First-principles data

hybrid DFT (HSE06) gives a selenium self-interstitial (Se_i) in ordered Cd0.2Zn0.8Se (R3m, no. 160) a (+/0) defect level above the top of the valence band of 0.36 eV and a (+/0) defect level below the bottom of the conduction band of 1.55 eV. r²SCAN with spin–orbit coupling predicts that holes in CaB12H12 (C2/c, no. 15) (remark: The holes are so heavy that they may hop rather than move in bands, which the calculation assumes) has a thermopower S with 1e+18 carriers/cm³ at 600 K of 819 uV/K, a thermopower S with 1e+19 carriers/cm³ at 600 K of 621 uV/K, a thermopower S with 1e+20 carriers/cm³ at 600 K of 423 uV/K and a thermopower S with 1e+21 carriers/cm³ at 600 K of 229 uV/K. hybrid DFT (HSE06) gives PaLi2Br6 (P-31c, no. 163) a computed minimum direct energy gap of 3.32 eV. r²SCAN+rVV10 gives VBSe3 (R-3, no. 148) (at 300 K) a frequency at which the normalised accumulated lattice thermal conductivity reaches 50% of 54 cm⁻¹ and a frequency at which the normalised accumulated lattice thermal conductivity reaches 90% of 132 cm⁻¹. hybrid DFT (HSE06) gives C8H13ClN2O4Pd (P2_1/m, no. 11) a computed energy band gap of 5.42 eV. r²SCAN+U+rVV10 predicts that NiFr2I5 (I4mm, no. 107) has an E_above_hull of 90 meV atom⁻¹, a density ρ of 5.19 g cm⁻³ and a heat of formation with spin-orbit effects included of -0.900 eV/atom. DFT (r2SCAN) predicts that La2AuGa3 (Pmm2) has a rigidity modulus of 31.0 GPa, an elastic modulus of 81.3 GPa, a negative ratio of transverse to axial strain of 0.31, a density ρ of 7.81 g cm⁻³, a bulk modulus of 67.2 GPa and a universal elastic anisotropy index of 1.3. r²SCAN+rVV10 gives Ba5SnTe6 (C2/m) a B/G of 1.80, a speed of sound (longitudinal) of 3.34 km/s, a transverse speed of sound of 1.89 km/s, a v_m of 2.10 km/s, a T_D of 181 K and a minimum lattice thermal conductivity of 0.33 W m-1 K-1. DFT (r2SCAN) gives Pt3NiCa2Sb4 (P-4m2, no. 115) a DOS at the Fermi level of 0.48 per eV per atom. OFR2 gives In2Al2N3As (Cm) a computed energy band gap of 0.00 eV. DD-RSH-CAM predicts that InBi3S6 (Cm, no. 8) has a computed maximum gap around the Fermi energy of 1.502 eV and a computed energy gap between occupied and unoccupied states of 1.502 eV. r²SCAN+U+rVV10 shifted to the HSE06 gap predicts that VZrBr6 (P-31m, no. 162) has a n_∞ of 2.09, an ion-clamped dielectric constant of 4.36, an index of refraction n for 589 nm light of 2.26, a long-wavelength birefringence of 0.263, an optical birefringence at 589 nm of 0.506 and a direct optical absorption onset E_onset at 1 μm⁻¹ of 2.50 eV. DFT (r2SCAN) predicts that GaMnRu2 (P4/mmm, no. 123) has an electric field gradient (EFG) V_zz at ruthenium nuclei of 1.83 ×10²¹ V/m², a Ru-site field-gradient asymmetry parameter of 0.89, a Ru quadrupolar coupling constant C_Q (absolute value) of 20.3 MHz, a position of the highest-frequency peak in the ruthenium NQR spectrum of 5.48 MHz, an electric field gradient (EFG) V_zz at manganese nuclei of -0.60 ×10²¹ V/m² and a Mn-site field-gradient asymmetry parameter of 0.00. hybrid DFT (HSE06) predicts that β-Zn3P2O8 has a computed energy band gap of 5.51 eV. DFT (r2SCAN) gives Mg8Ir4B (Fd-3m) a K_0 of 96 GPa. DFT (r2SCAN) gives RhScSb (Pnma, no. 62) a total magnetic moment per atom of 0.00 μB/atom. HSE06 with spin–orbit coupling gives electrons in Zn2InAsO6 (C2/c) a thermopower S with 1e+18 carriers/cm³ at 900 K of -465 uV/K, a thermopower S with 1e+19 carriers/cm³ at 900 K of -271 uV/K and a thermopower S with 1e+20 carriers/cm³ at 900 K of -106 uV/K. DFT (r2SCAN) predicts that stannite-type SnFeAg2S4 has an E_above_hull of 26 meV atom⁻¹, an atomisation energy per atom of 3.57 eV/atom, a density ρ of 4.71 g cm⁻³ and a heat of formation with spin-orbit effects included of -0.379 eV/atom. As measured, SnFeAg2S4 (I-42m) has a density of 4.77 g/cm³ (hocartite, calculated for ideal formula, X-ray cell) and a formation enthalpy of -345.3 kJ/mol (powder, 298 K, solid-state EMF at 450-514 K). r²SCAN+rVV10 predicts that tin(101) on top of dicalcium stannide (100) (remark: this method failed a lab check: work of separation) has an interface separation energy of 1.28 J/m^2. DFT (r2SCAN) predicts that Zr4Sc4C7 (I4/mmm, no. 139) has a formation energy per atom of -0.77 eV/atom. hybrid DFT (HSE06) predicts that KFr2I3 (P-3m1, no. 164) (P3m1 order with 17% unlike pairs) has a volume per atom of 56.7 Å^3/atom. DFT (r2SCAN) predicts that MoSb2 (C2/m, no. 12) has a volume per atom of 21.5 Å^3/atom. DFT (r2SCAN) predicts that TlAcTa2O7 (P4/mmm) has an E_above_hull of 41 meV atom⁻¹, an atomisation energy per atom of 6.78 eV/atom, a density ρ of 8.80 g cm⁻³ and a heat of formation with spin-orbit effects included of -2.989 eV/atom. r²SCAN+rVV10 with HSE06 band edges gives Se vacancy in CaCdSn2Se4 (P2/m) (site 2m at 0.26 0 0.76) a (2+/+) defect level above the top of the valence band of 0.27 eV, a (2+/+) defect level below the bottom of the conduction band of 0.00 eV, a (+/0) defect level above the top of the valence band of 0.27 eV and a (+/0) defect level below the bottom of the conduction band of 0.00 eV. strained cells' stresses (r²SCAN) predicts that CsAlSe2O8 (P-3, no. 147) has an AMSET input longitudinal modulus of 64 GPa. DFT (r2SCAN) predicts that In2Pt2Ba (I4/mmm, no. 139) has a real dielectric function ε_1(633 nm) of -5.8 and an imaginary part of the dielectric function at 633 nm of 8.6. DFT (r2SCAN) predicts that CrAgKO4 (P2_1/m, no. 11) has a ⟨V_Bader⟩(K) of 20.1 Å³, a ⟨V_Bader⟩(Ag) of 19.3 Å³, a ⟨V_Bader⟩(Cr) of 7.1 Å³ and a ⟨V_Bader⟩(O) of 16.4 Å³. r²SCAN+rVV10 predicts that PbAuInO5 (P-4c2) has a volume per atom of 12.1 Å^3/atom. DFT (r2SCAN) gives PdIrZr4 (Cmmm, no. 65) an ε_2 at 0.5 eV excluding the intraband (Drude) term of 63, an ε_2 at 0.75 eV excluding the intraband (Drude) term of 61, an ε_2 at 1 eV excluding the intraband (Drude) term of 40, an ε_2 at 1.25 eV excluding the intraband (Drude) term of 35, an ε_2 at 1.5 eV excluding the intraband (Drude) term of 35 and an ε_2 at 2 eV excluding the intraband (Drude) term of 24. hybrid DFT (HSE06) predicts that NbNaO3 (Fddd, no. 70) has a formation energy per atom of -2.53 eV/atom. As measured, NbNaO3 (Pbcm) has a formation enthalpy of -1315.9 kJ/mol (298 K). DFT (r2SCAN) gives RhRuTiHf (F-43m, no. 216) an elastic constant C11 of 248 GPa, an elastic constant C12 of 184 GPa and an elastic constant C44 of 69.2 GPa. DFT (r2SCAN) gives YIr4Si2 (P42/mnm) a ⟨V_Bader⟩(Y) of 14.0 Å³, a ⟨V_Bader⟩(Ir) of 18.8 Å³ and a ⟨V_Bader⟩(Si) of 10.2 Å³.